Computed values

Within anisotropic Eliashberg theory in r²SCAN, BiHgPt$_2$ (P$\bar{6}$m2) is found to have a Tc within anisotropic Migdal-Eliashberg theory at the r2SCAN level of 0.0 K.

CuCoTiSi (F$\bar{4}$3m) was studied in r²SCAN+rVV10, where its average volume per atom equals 11.9 Å³ per atom.

Within DFT (PBEsol), BAl$_2$P$_3$ (P3m1) is found to have a calculated minimum direct band gap of 1.211 eV.

Within DFT (PBE), monoclinic AgAlAs2P2 (#5) is found to have a calculated band gap of 0.95 eV.

Within HSE06 hybrid DFT, Ta$_2$SrO$_6$ (P4/mmm) is found to have an average volume per atom of 13.6 Å³ per atom. Experimentally, Ta2SrO6 (Pnma) has a volume of 13.12 Å³/atom (diffraction).

Within r2SCAN meta-GGA, ZnCu$_2$NiSb$_2$ (Pmm2) is found to have an E$_{form}$ of -0.06 eV per atom.

Within vdW-DF-cx, a free-standing 2D crystal of Hg$_2$PI (R3m) (2-layer stack) is found to have a cleaving energy of 0.37 J/m².

NaNCO (R3m) (+1.5% biaxial strain in the (0001) plane) was studied in DFT (PBEsol) (remark: without LO-TO splitting), where its highest phonon wavenumber at q = 0 (without LO–TO splitting) equals 2260 1/cm.

RhFeO$_3$ (R$\bar{3}$) was studied in r²SCAN+U, where its magnetic moment per atom equals 0.00 μ_B/atom.

CdCl$_2$ (R$\bar{3}$m) was studied in HSE06 hybrid DFT, where its calculated min. direct gap equals 5.12 eV. When it is measured, the band gap is 6.4 eV (single crystal, near-normal-incidence reflectance).

KGe$_3$TaO$_9$ (P$\bar{6}$c2) was studied in r2SCAN meta-GGA, where its hydrostatic piezoelectric charge coefficient equals 0.0 pC/N, its largest shear piezoelectric strain constant equals 1.4 pC/N and its largest squared coupling factor of the thickness-shear mode equals 0.1 %.

Within DFT-LDA, ordered W$_{0.5}$Mo$_{0.5}$Te$_2$ (Pmma) (compare: mixture) is found to have a calculated LDA band gap of 0.71 eV.

Within r2SCAN meta-GGA, Y4Th3O12 (P-1) is found to have a mass density of 7.17 g/cc, an energy relative to the most stable decomposition products of 73 meV per atom and a cohesive energy of 7.55 eV per atom.

GaAs doped to 10^20.18 cm⁻³ with beryllium and grown at 900 °C with the anion chemical potential a fraction 0.5 of the way from the anion-poor to the anion-rich limit was studied in VASP (PBEsol), where its log10 of the p-type carrier density in 1/cm³ equals 20.18, its E$_A$ − E$_V$ equals 0.0202 eV and its supersaturation Δμ equals -0.378 eV.

NiMn$_2$Ge (P4/mmm) was studied in r2SCAN meta-GGA, where its mass density equals 7.66 g/cc, its cohesive energy equals 3.97 eV per atom and its DOS(E$_F$) equals 0.572 per eV per atom.

Within PET-OMat-S (machine-learned potential), rock-salt CaS ((111)-plane biaxial strain: -1.2%) is found to have an average volume per atom of 23.0 Å³ per atom. In the lab, unstrained CaS (Fm-3m) shows a volume of 23.03 Å³/atom (diffraction).

Within r²SCAN+rVV10, the (001) surface of MoNbO$_5$Cl (P2$_1$/m) is found to have a surface IE (semilocal DFT) of 8.60 eV and a surface semi-local DFT electron affinity (EA) of 6.55 eV.

Within r2SCAN meta-GGA, Sc$_3$BSb (Pm$\bar{3}$m) is found to have an electron-phonon resistivity at 300 K of 37.0 uOhm cm.

Within DFT (PBEsol), SnAuLa (P6$_3$mc) (using the LaAuGe cell parameters) (remark: doubtful) is found to have a near-Fermi-level density of states (DOS, window half-width ≈ 0.2 eV) of 0.218 states/eV per atom.

Within r2SCAN meta-GGA, PtIr (P4/mmm) is found to have a near-Fermi-level density of states (DOS, window half-width ≈ 0.4 eV) of 1.229 states/eV per atom.

The (11-20) surface of nickeline (NiAs) (P63/mmc) (3.6 Å film) was studied in vdW-DF-cx, where its workfunction equals 4.74 eV.

TiBaO$_3$ (R3m) was studied in r2SCAN meta-GGA, where its average volume per atom equals 26.9 Å³ per atom. As measured, TiBaO3 (Pm-3m) has a volume of 13.14 Å³/atom (298 K, diffraction).

Within r2SCAN meta-GGA, Rh$_2$AgRu (P3m1) is found to have a lowest optical phonon frequency at Γ (imaginary shown as negative) of 62.89 1/cm.

Within r2SCAN meta-GGA, ScCuBaTeS$_2$ (Cmcm) is found to have an E$_{form}$ of -1.64 eV per atom.

PtTiSi (Pnma) (using the ZrPtSi cell parameters) was studied in DFT-LDA, where its near-Fermi-level density of states (DOS, window half-width ≈ 0.4 eV) equals 0.531 states/eV per atom.

Within r²SCAN+rVV10, AgBrF$_4$ (C2/m) is found to have a mass density of 4.78 g/cc and a cohesive energy of 2.43 eV per atom.

Within r²SCAN with independent particles and HSE06's gap, at 589 nm, BaS$_3$ (P$\bar{4}$2$_1$m) (gap: HSE06, wavelength: 589, thickness: 500) is found to have a refractive index n at 589 nm (below the direct band gap) of 2.49 and a Δn at 589 nm (for hν < direct E$_g$) of 0.187.

RuWN (P4/nmm) was studied in vdW-DF, where its near-Fermi-level density of states (DOS, window half-width ≈ 0.2 eV) equals 0.714 states/eV per atom.

Hg$_2$AuKH$_2$ (Immm) was studied in G0W0@r²SCAN (with r²SCAN's spin-orbit coupling added), where its calculated min. direct gap (G0W0, incl. SOC) equals 1.87 eV and its calculated ΔE$_g$ (direct minus fundamental, SOC-corrected G0W0) equals 0.61 eV.

Within r²SCAN+rVV10, Ni$_3$Ca$_2$O$_6$ (C2/m) is found to have a mass density of 4.88 g/cc, an energy relative to the most stable decomposition products of 85 meV per atom and a cohesive energy of 5.17 eV per atom.

CoNbP (Pnma) was studied in r2SCAN meta-GGA, where its average volume per atom equals 12.7 Å³ per atom.

Within PET-MAD-S 1.6+D3(BJ) (machine-learned potential), Al$_2$NP (R3m) is found to have a lowest optical phonon frequency at Γ (imaginary shown as negative) of 167.3 1/cm.